Within r2SCAN meta-GGA, La₂Pt₃ (Fdd2) is found to have a volume per atom of 22.4 Å³/atom.
SmCo₄B₄ (P4₂/n) was studied in r2SCAN meta-GGA, where its volume per atom equals 10.2 Å³/atom.
Within WC, Zr₂Se (P6₃/mmc) is found to have a volume per atom of 21.2 Å³/atom. Measurements on Zr2Se (Pnnm) find a volume of 19.98 Å³/atom (diffraction).
TaTiSi₂C₄ (P3m1) was studied in DFT (PBEsol), where its volume per atom equals 11.9 Å³/atom.
ErCoGe (P4/nmm) was studied in r2SCAN meta-GGA, where its volume per atom equals 18.0 Å³/atom.
Mg₂ZnNpO₆ (R3) was studied in r2SCAN meta-GGA, where its volume per atom equals 11.4 Å³/atom.
La₃Al₂Ge₄ (C2/m) was studied in r2SCAN meta-GGA, where its volume per atom equals 23.8 Å³/atom.
Within DFT-LDA, MgHg₅Se₄Te₂ (P3m1) is found to have a volume per atom of 29.6 Å³/atom.
Within r²SCAN0, MgGaF₅ (P-1) is found to have a volume per atom of 11.8 Å³/atom.
Pd₃PtSb₂ (Cmc2₁) was studied in r2SCAN meta-GGA, where its volume per atom equals 17.8 Å³/atom.
Within r²SCAN+U, Mn(HSO₄)₂ (P2₁/c) is found to have a volume per atom of 12.1 Å³/atom.
Within r2SCAN meta-GGA, Zr2TeSe (Pmc21) is found to have a volume per atom of 22.9 Å³/atom.
Within r²SCAN+rVV10, Ba₂CuHfSe₅ (Cmc2₁) is found to have a volume per atom of 27.0 Å³/atom.
PuF₃ (P6₃/mmc) (+1.6% uniaxial deformation along [11-20]) was studied in DFT (PBEsol), where its volume per atom equals 12.8 Å³/atom.
CsNdHgSe₃ (Cmcm) was studied in r²SCAN+rVV10, where its volume per atom equals 32.1 Å³/atom. As measured, it has a volume of 31.80 Å³/atom (153 K, diffraction).
Ca2ZrTiO6 (P21/c) was studied in r2SCAN meta-GGA, where its volume per atom equals 12.0 Å³/atom.
Within r2SCAN meta-GGA, Sn2AsP (Amm2) is found to have a volume per atom of 23.7 Å³/atom.
Sc4PtNi2Ge (R-3m) was studied in r2SCAN meta-GGA, where its volume per atom equals 16.9 Å³/atom.
Within AM05, HfIrCu (Cmcm) is found to have a volume per atom of 15.7 Å³/atom.
Within r2SCAN meta-GGA, Ir3Sn7 (Im-3m) is found to have a volume per atom of 20.9 Å³/atom. Measurements on Ir3Sn7 (Im-3m) find a volume of 20.45 Å³/atom (diffraction).
La7PmBi7IO32 (P1) was studied in DFT (PBEsol), where its volume per atom equals 14.6 Å³/atom.
SrCaPt₂Ge₂Si₄ (Amm2) was studied in optB88-vdW, where its volume per atom equals 19.3 Å³/atom.
Al₂WO₆ (P-31m) was studied in r2SCAN meta-GGA, where its volume per atom equals 9.3 Å³/atom.
Within HSE06 hybrid DFT, IrAg2Cu3 (P2/m) is found to have a volume per atom of 14.1 Å³/atom.